Calculated properties

PET-MAD-S 1.6 (machine-learned potential) gives In3Ga2AlP6 [P3m1] a bulk modulus of 72 GPa.
r2SCAN+rVV10 predicts that monoclinic KInSe2 [C2/c] has an electron mass (normal to the bc plane) of 0.23 m_e, an electron mass (along b) of 0.23 m_e and an electron mass (along c) of 0.32 m_e.
DFT-HSE06 predicts that Al on B's site next to Al on B's site in h-BN [P63/mmc] (remark: Al_B–Al_B(0) has rearranged away from the named sites) has a binding energy (positive if they attract) (Fermi level at mid-gap) of 0.44 eV and a binding energy (positive if they attract) (between neutral defects) of 0.44 eV.
DFT-r2SCAN gives rhombohedral SrIrPd2Ga4 [R-3m] a resistivity times mean free path along worst axis of 29.5 ×10⁻¹⁶ Ω m².
DFT-r2SCAN predicts that monoclinic Li2ScSbSe4 [P2/m] has an energy above hull of 18 meV/atom, a cohesive energy of 3.74 eV/atom, a density of 4.68 g/cm³ and a formation energy with spin-orbit coupling of -1.251 eV/atom.
DFT-r2SCAN predicts that an orthorhombic ZrTaNi6(100) slab [Pmma] (no spin) has a surface energy of 2.23 J/m2.
DFT-PBEsol predicts that cubic Fe [Fm-3m] (remark: doubtful) has an elastic constant C11 of 454.3 GPa, an elastic constant C12 of 222.8 GPa, a largest spin moment on one atom of 0.414 μB, a Poisson's ratio (Hill average) of 0.240 and a longitudinal speed of sound in a polycrystal of 7.669 km/s. Experiment gives Fe (Im-3m) a longitudinal speed of sound of 5.85 km/s (polycrystal, 293 K). Experiment gives Fe (bcc, Im-3m) a Poisson's ratio of 0.293. Experiment gives Fe (γ, Fm-3m) an ordered moment of 0.7 μB (for Fe, neutron diffraction).
r2SCAN+U shifted to the HSE06 gap gives monoclinic Li2CoCl4 [P2/m] a refractive index at long wavelengths of 1.76, an electronic permittivity of 3.09, a refractive index at 589 nm of 1.78, a birefringence at long wavelengths of 0.025, a birefringence at 589 nm of 0.027 and a Abbe number of 43.
r2SCAN+U gives orthorhombic AgPdCrO4 [Imma] a magnetic moment of 0.00 μB/atom.
DFT-r2SCAN gives tetragonal BaEu2PtO5 [P-4b2] (remark: may be too low, without LO-TO splitting) a highest phonon frequency of 652 cm-1.
r2SCAN+rVV10 predicts that hexagonal LaSeF(10-10) with a SiO2(100) (P4_12_12) overlayer has a shortest distance across of 1.58 Å.
DFT-r2SCAN gives orthorhombic MgAg2 [Cmcm] an absorption of a small sphere in water (400 to 700 nm) of 27 μm²/μm³ and an absorption of a small sphere in water (700 to 1350 nm) of 1.2 μm²/μm³.
DFT-HSE06 gives tetragonal Sc3Ag2Zn [P4/mmm] (on the lattice of Sc3Ni2Zn) a density of states within about 0.2 eV of the Fermi level of 0.472 states/eV per atom.
rev-vdW-DF2 gives K3In2I5 [C2/m] (remark: doubtful: it includes the strain energy of another functional's geometry) a formation energy of -1.32 eV/atom.
r2SCAN with HSE06 band edges predicts that the Pt interstitial (Pt(i)) in anatase (TiO2) (remark: further charges may be stable) has a transition level below conduction band (+5/+4) of 3.20 eV, a transition level above valence band (+4/+2) of 1.81 eV and a transition level below conduction band (+4/+2) of 1.83 eV.
DFT-r2SCAN gives BaCuO2Br [Cmcm] a mean Bader charge (Ba) of 1.62 e, a mean Bader charge (Cu) of 1.27 e, a mean Bader charge (O) of -1.05 e and a mean Bader charge (Br) of -0.79 e.
DFT-PBEsol predicts that Sr4As [Pm-3m] has a shear modulus (Hill average) of 11.98 GPa, a Young's modulus (Hill average) of 30.36 GPa, an elastic constant C11 of 48.01 GPa, an elastic constant C12 of 8.63 GPa, an elastic constant C44 of 8.49 GPa and a Drude plasma energy (mean over directions) of 1.943 eV.
DFT-r2SCAN predicts that monoclinic Ba2SrNbO6 [C2/m] has a states at the Fermi level of 0.62 per eV per atom.
DFT (LDA) predicts that tetragonal TaPd5Si [P4/mmm] has a density of states within about 0.2 eV of the Fermi level of 0.743 states/eV per atom.
DFT-r2SCAN gives tetragonal K2SiN2 [I-42d] a calculated band gap of 0.56 eV.
DFT-HSE06 gives tetragonal BaSrBi [P4/nmm] a calculated least direct gap of 0.59 eV.
r2SCAN+rVV10 gives rhombohedral Tl3AsS3 [R3m] a field gradient Vzz (Tl) of -11.1 ×10²¹ V/m², a field gradient's asymmetry (Tl) of 0.22, a field gradient Vzz (As) of -17.9 ×10²¹ V/m², a field gradient's asymmetry (As) of 0.00, a quadrupole coupling size (As) of 135 MHz and a highest NQR line (As) of 67.3 MHz.
DFT-HSE06 predicts that BaSr4Fe5O15 [Cmmm] has a sizes of the largest moments within atomic spheres (Fe) of 3.62 μB.
r2SCAN+U+rVV10 gives orthorhombic Ti3GeO8 [Cmmm] (temperature: 300) a lattice thermal conductivity along c at 300 K by the Boltzmann equation in r2SCAN+U of 8.61 W/(m K) and a rise in the lattice thermal conductivity in r2SCAN+U with dispersion forces at 300 K with one isotope of each element of 0.46 %.
DFT-r2SCAN predicts that Li2ScAlS4 [Imma] has a calculated least direct gap of 2.15 eV.
DFT-r2SCAN gives trigonal NaInSnF6 [P312] a static dielectric constant of 9.4.
DFT-PBEsol gives rhombohedral BaSnF6 [R-3m] (remark: without LO-TO splitting) a highest zone-center phonon of 565 cm-1.
DFT-r2SCAN predicts that GdAl2 [Fd-3m] has an isotropic shear modulus of 68.5 GPa, an isotropic Young's modulus of 161 GPa, an isotropic Poisson's ratio of 0.172, an elastic constant C11 of 177 GPa, an elastic constant C12 of 33.8 GPa and an elastic constant C13 of 33.8 GPa. Experimentally, it has a C11 of 161 GPa and a C12 of 34.92 GPa (4 K, measured elastic constants).
r2SCAN+D3(BJ) gives a W-on-Mo substitution (W(Mo)) in orthorhombic ZrMo2VS8 [Imm2] (1 in 4) a substitution energy of 0.18 eV.
DFT-HSE06 gives cubic ScAu2Cd [Fm-3m] (on the lattice of CeAu2Cd) a density of states within about 0.2 eV of the Fermi level of 0.499 states/eV per atom and a mean Fermi velocity of 7.921 10⁵ m/s.
DFT-r2SCAN predicts that chalcopyrite InGaP2 [I-42d] has a largest Pockels coefficient of 2.30 pm/V, a largest n3r of 68.4 pm/V and a largest n3r over the permittivity along the field of 5.61 pm/V.
DFT-r2SCAN gives orthorhombic Ta2VSb [Ama2] an interband ε2 (0.5 eV) of 80, an interband ε2 (0.75 eV) of 51, an interband ε2 (1 eV) of 36, an interband ε2 (1.25 eV) of 34, an interband ε2 (1.5 eV) of 34 and an interband ε2 (2 eV) of 30.